Computed values

HfRu3B [Pm-3m] by mBEEF → V/N 13.4 Å³ per atom
Cs2CdGe3Se8 [P212121] by r2SCAN0 → V/N 32.9 Å³ per atom; vs measured: volume 31.10 Å³/atom (293 K, diffraction)
CaGeN2 [Pna21] by r²SCAN → V/N 13.6 Å³ per atom
Mo2NbHf [Fm-3m] by r²SCAN → V/N 17.3 Å³ per atom